Crystal; Space group; Case; Functional; Theoretical smallest direct gap [eV]; experimental value
Cs2F6Pd; P-3m1, #164; under 20 GPa; r2SCANh; 3.936; -
N; Cmcm, #63; -; B1WC; 9.245; N2 (Pa-3): optical gap 8.5 eV (film, 6 K, VUV absorption)